DFT results

Compound	Space group	Case	Functional	Remark	Cell volume per atom [Å^3/atom]	lab value
Rb2SiH6	Fm-3m, #225	-	MACE-MPA-0 (machine-learned potential)	-	14.6	-
AlBAs2	P-4m2	-0.75% biaxial strain in the (001) plane	r2SCAN meta-GGA	-	17.9	-
MgCoGe	P4/nmm, #129	biaxially strained by -0.75% in the (001) plane	PET-OMAD-S (machine-learned potential)	-	14.9	-
Ga2P2SnO8	P-3, #147	-	rev-vdW-DF2	-	14.9	-
Pd3S2	R32	-	r2SCAN meta-GGA	-	17.2	-
AgNb3O8	Cm, #8	-	r2SCAN meta-GGA	-	14.5	AgNb3O8 (Ibam): volume = 11.16 Å³/atom (diffraction)
Ag3GaSe3	P21/c	-	r2SCAN meta-GGA	-	23.2	-
C5H9N3S	P-1, #2	-	r²SCAN+rVV10	-	9.8	volume = 10.62 Å³/atom (298 K, diffraction)
Na3Sc2AlSb3H3	R3, #146	-	r2SCAN meta-GGA	-	22.4	-
Cs3AuF6	P-1	at 4 GPa	r2SCAN meta-GGA	-	20.2	-
Ca4NiCo3	Pmm2	-	DFT (PBEsol)	-	21.2	-
CsMgTlCl6	P312	-	PET-MAD-S 1.6+D3(BJ) (machine-learned potential)	-	32.5	-
DyTiSbO6	P312	-	HSE06 hybrid DFT	-	12.4	-
Ba2MgAs2	Cmc21	-	r2SCAN meta-GGA	-	32.7	-
N	P63/mmc	at 1.5 GPa	r²SCAN+D3(BJ)	doubtful: two programs disagree under rVV10	17.1	-
MgSn2O3	Pnma, #62	-	r2SCAN meta-GGA	-	15.7	-